DFT results

| crystal | space group | case | method | remark | result | measured |
|---|---|---|---|---|---|---|
| Sn4TeSe2S | P2/m, monoclinic | conduction electrons | HSE06 + SOC | - | Seebeck coefficient S at T = 300 K and doping concentration 1e+18 cm⁻³ -45 uV/K; Seebeck coefficient S at T = 300 K and doping concentration 1e+19 cm⁻³ -50 uV/K; Seebeck coefficient S at T = 300 K and doping concentration 1e+20 cm⁻³ -40 uV/K; Seebeck coefficient S at T = 300 K and doping concentration 1e+21 cm⁻³ -26 uV/K | - |
| gallium neptunium tin bromide (GaNpSn2Br8) | P2/m, monoclinic | - | r2SCAN+rVV10 | - | total magnetic moment per atom 0.00 μB/atom | - |
| gamma-dicalcium germanate | - | - | r²SCAN | - | mean atomic volume 14.4 A^3/atom | volume = 14.46 Å³/atom (295 K, diffraction) |
| amorphous As40Ge10Te50 | - | - | r2SCAN+rVV10 | a learned potential made the glass | mass density 5.27 g/cm³ | - |
| beryllium tungsten oxide (Be4WO7) | F-43m, cubic | - | r²SCAN | - | shear modulus μ 119 GPa; elastic modulus 300 GPa | - |
| LaCo3 intermetallic | Pmmn, orthorhombic | - | r²SCAN | - | calculated energy gap 0.00 eV | - |
| indium aluminum nitride (InAl7N8) | Cm, monoclinic | antisite N on the Al sublattice, 4b (0.34, 0.25, 0.18) | HSE | further charges may be stable | spectral width of the emission at T = 300 K (h⁺ capture, initial q = -1) 0.70 eV | - |
| Rb3YNp2Te6 | C2/m | - | r2SCAN+rVV10 shifted to the HSE06 gap | - | refractive index approximately perpendicular to (001) at a wavelength of 589 nm 2.60; index of refraction at 30° to the a-axis for a wavelength of 589 nm 2.92; n (λ = 589 nm, E at 30° to b) 3.57 | - |
| FePS | P21/c, monoclinic | - | r²SCAN | - | second-order elastic constant C44 140 GPa; second-order elastic constant C55 124 GPa; second-order elastic constant C66 152 GPa; second-order elastic constant C15 18.0 GPa; second-order elastic constant C25 -16.2 GPa; second-order elastic constant C35 -35.0 GPa | - |
| La4N2S3 | C2/m, monoclinic | conduction electrons | HSE06 + SOC | - | Seebeck coefficient S at T = 300 K and doping concentration 1e+18 cm⁻³ -553 uV/K; Seebeck coefficient S at T = 300 K and doping concentration 1e+19 cm⁻³ -356 uV/K; Seebeck coefficient S at T = 300 K and doping concentration 1e+20 cm⁻³ -170 uV/K; Seebeck coefficient S at T = 300 K and doping concentration 1e+21 cm⁻³ -27 uV/K | - |
| calcium zirconium lead oxide (CaZrPbO5) | P-1, triclinic | - | AM05 | - | harmonic average of the effective mass of holes over crystal directions 2.242 m_e | - |
| Ca2Ga5Ge | Cmcm | - | r²SCAN | - | resistivity × MFP, worst axis 36.1 ×10⁻¹⁶ Ω m² | - |
| MgHfRh2 intermetallic | P4/mmm, tetragonal | - | r²SCAN | - | imaginary dielectric function ε_2 (interband only) at 0.5 eV 25; imaginary dielectric function ε_2 (interband only) at 0.75 eV 59; imaginary dielectric function ε_2 (interband only) at 1 eV 61; imaginary dielectric function ε_2 (interband only) at 1.25 eV 38; imaginary dielectric function ε_2 (interband only) at 1.5 eV 28; imaginary dielectric function ε_2 (interband only) at 2 eV 19 | - |
| copper iron rhodium sulfide (CuFe2Rh3S8) | R3m, rhombohedral | - | r²SCAN | - | Curie point 441 K; mean-field transition temperature T_MF 726 K; θ_CW -819 K; energy width of the spin-wave spectrum 90 meV | - |
| BaRh2Ge4S6 | Pbca | (001) surface, ending in GeS over Ge, from the bulk band edges | r²SCAN | - | valence band maximum below the vacuum level 5.38 eV | - |
| tungstenite (tungsten disulphide) | P63/mmc, hexagonal | evaluated at temperature T = 600 K | r2SCAN+rVV10 | - | median v_g of heat-carrying phonons along the direction of lowest κ 1.4 km/s; median relaxation time of heat-carrying phonons along the lowest-κ direction 68 ps | - |